Within G0W0 with spin-orbit coupling, M'-yttrium tantalate [P2/c, #13] is found to have a calculated band gap of 6.28 eV. Experiment gives it an optical gap of 5.1 eV (at an unstated temperature, from absorption and luminescence, on a powder).
Within HSE06 hybrid DFT, Al3Ga4Sb4As3 [Imm2, #44] is found to have a calculated band gap of 1.14 eV.
Within r2SCAN meta-GGA, Sn2ZnLa2 [C2/m, #12] is found to have a calculated band gap of 0.00 eV.
Within r2SCAN meta-GGA, Cu2MgO4 [I41/a] is found to have a calculated band gap of 0.92 eV.
Ta2CaF11 [Ibam, #72] was studied in HSE06 hybrid DFT, where its calculated band gap equals 0.00 eV.
Within N12, ordered Ti2PdSi1.5Ge0.5 [Amm2, #38] is found to have a calculated band gap of 0.00 eV.
Ga2Ca3N4 [C2/c, #15] was studied in an optimally tuned hybrid with spin-orbit coupling, where its calculated band gap equals 3.33 eV.
Within rSCAN, 51R-SiC [R3m] (+1.2% uniaxial strain along [0001]) is found to have a calculated band gap of 2.34 eV. As measured, unstrained SiC (phase not stated) has a band gap of 2.86 eV (indirect).